{"compound": "BiAuBa", "space_group": "P6₃/mmc, #194", "method": "r2SCAN+rVV10", "calculated density [g/cm³]": 9.33, "E_coh [eV/atom]": 3.78, "DOS(EF) [per eV per atom]": 0.04}
{"compound": "Ag₂BaC₄", "space_group": "P4/mmm, #123", "method": "r2SCAN+rVV10", "calculated density [g/cm³]": 3.75, "E_coh [eV/atom]": 5.08}
{"compound": "AlAg", "space_group": "P6₃/mmc, #194", "method": "DFT-PBEsol", "Debye temperature from elastic constants [K]": 280.5}
{"compound": "Mn₃Cd₂S₅", "space_group": "R3m, #160", "method": "r2SCAN+rVV10", "calculated density [g/cm³]": 4.03, "E_coh [eV/atom]": 3.80}
{"compound": "SnGaSrH", "space_group": "P3m1, #156", "method": "CHGNet 0.3.0 (machine-learned potential)", "cell volume per atom [Å^3/atom]": 23, "lab value": "volume = 22.59 Å³/atom (diffraction)"}
{"compound": "gray As", "space_group": "R3̄m, #166", "system": "2D sheet, 2-layer slab", "method": "PBEsol+D3(BJ)", "cleavage energy Ecl [J/m²]": 1.2}
{"compound": "BN", "space_group": "P6̄m2, #187", "method": "r2SCAN+rVV10", "remark": "doubtful", "lattice parameter c [Å]": 6.507, "lab value": "a = 2.504, c = 6.674 Å (α-BN, graphite type)"}
{"compound": "In₂Ba₃S₅I₂", "space_group": "I4/mmm, #139", "method": "DFT-r2SCAN", "calculated density [g/cm³]": 4.76, "decomposition energy (negative if stable) [meV atom⁻¹]": 96, "E_coh [eV/atom]": 3.97}
{"compound": "3C-SiC", "method": "GW (G₀W₀@PBE)", "calculated bandgap energy [eV]": 2.2, "lab value": "band gap = 2.4 eV (cubic 3C zincblende)"}
{"compound": "AlNaSi₃O₈", "space_group": "P1, #1", "method": "DFT-r2SCAN", "magnetization M [μ_B/atom]": 0.0}
{"compound": "NaBiTi2O6", "space_group": "Pmc21", "method": "DFT-r2SCAN", "cell volume per atom [Å^3/atom]": 12}
{"compound": "zinc blende ZnS", "system": "biaxially strained by +1.6% in the (001) plane", "method": "revPBE+D3(BJ)", "hole effective mass mh* harmonically averaged over directions [m₀]": 0.373, "lab value": "unstrained ZnS (zincblende, F-43m): hole mass = 0.59 m_e (300 K)"}
{"compound": "ordered ZnS₀.₅Te₀.₅", "space_group": "P3m1, #156", "system": "at a pressure of 2 GPa", "method": "DFT-r2SCAN", "average electron effective mass [m₀]": 0.19}
{"compound": "Mo₄Ta", "space_group": "I4/mmm, #139", "method": "DFT-r2SCAN", "calculated density [g/cm³]": 11.67, "decomposition energy (negative if stable) [meV atom⁻¹]": -3, "E_coh [eV/atom]": 6.21, "DOS(EF) [per eV per atom]": 0.37}
{"compound": "Mg₂CdN₂", "space_group": "P3̄m1, #164", "method": "DFT-r2SCAN", "lowest zone-center optical phonon frequency (negative if imaginary) [cm⁻¹]": 102.6}
{"compound": "LiCrTe2", "space_group": "I41/amd", "method": "DFT-r2SCAN", "calculated density [g/cm³]": 5.51, "decomposition energy (negative if stable) [meV atom⁻¹]": 129, "E_coh [eV/atom]": 3.02, "DOS(EF) [per eV per atom]": 0.36}
{"compound": "TiMoN₂", "space_group": "R3m, #160", "method": "PET-MAD-S 1.6 (machine-learned potential)", "remark": "without LO-TO splitting", "top zone-centre optical mode [cm⁻¹]": 664}
{"compound": "LiCaAu2", "space_group": "Fm-3m", "method": "DFT-r2SCAN", "calculated density [g/cm³]": 9.01, "decomposition energy (negative if stable) [meV atom⁻¹]": 48, "E_coh [eV/atom]": 3.27, "DOS(EF) [per eV per atom]": 0.33}
{"compound": "cubic AlAs", "system": "uniaxial [001] strain of -1.6%", "method": "DFT-PBEsol", "calculated bandgap energy [eV]": 1.2, "lab value": "unstrained AlAs (cubic, F-43m): band gap = 2.16 eV (indirect)"}
{"compound": "Al2PSb", "space_group": "P3m1", "system": "-1.5% biaxial strain in the (0001) plane", "method": "PET-OMat-S (machine-learned potential)", "E_strained − E_unstrained [meV atom⁻¹]": 4.623, "mean biaxial stress (tension positive) [GPa]": -1.995}
{"compound": "ScAlN2", "space_group": "P-4m2", "system": "-0.8% biaxial strain in the (001) plane", "method": "r2SCAN+rVV10", "cell volume per atom [Å^3/atom]": 12}
{"compound": "Pd₂NiTe₂", "space_group": "Ibam, #72", "method": "DFT-r2SCAN", "calculated density [g/cm³]": 9.36, "decomposition energy (negative if stable) [meV atom⁻¹]": 21, "E_coh [eV/atom]": 3.78, "DOS(EF) [per eV per atom]": 0.50}
{"compound": "La₂OSeF₂", "space_group": "R3̄m, #166", "method": "DFT-HSE06", "formation energy [eV/atom]": -3.6}
{"compound": "Pb₂NaSbS₄", "space_group": "C2, #5", "method": "DFT-HSE06", "calculated minimum direct energy gap [eV]": 0.73}
{"compound": "BiAgO₂", "space_group": "R3̄m, #166", "method": "DFT-HSE06", "cell volume per atom [Å^3/atom]": 18}
{"compound": "Zn4P6ON12", "space_group": "I-43m", "method": "DFT-r2SCAN", "calculated density [g/cm³]": 4.06, "decomposition energy (negative if stable) [meV atom⁻¹]": -15, "E_coh [eV/atom]": 4.45}
{"compound": "β-HfNBr", "system": "2D sheet, 2-layer slab", "method": "PBE+D3(BJ)", "cleavage energy Ecl [J/m²]": 0.3}
{"compound": "PtK₂C₂", "space_group": "P3̄m1, #164", "method": "r2SCAN+rVV10", "calculated density [g/cm³]": 4.25, "E_coh [eV/atom]": 4.82}
{"compound": "ordered Ga₀.₂₅Al₀.₇₅As", "space_group": "P4̄m2, #115", "method": "r2SCAN+rVV10", "cell volume per atom [Å^3/atom]": 23}
{"compound": "WMnTbO₆", "space_group": "P2₁, #4", "method": "r2SCAN+U", "remark": "4f levels left out", "calculated minimum direct energy gap [eV]": 1.20}
{"compound": "IrLaSi₂", "space_group": "Cmcm, #63", "method": "r2SCAN with the coupling to phonons", "r2SCAN Sommerfeld coefficient [mJ/(mol K²)]": 6.98}
{"compound": "Ga₂Ni", "space_group": "P3̄m1, #164", "method": "DFT-PBEsol", "remark": "doubtful", "mean carrier speed at the Fermi energy [10⁵ m/s]": 6.325}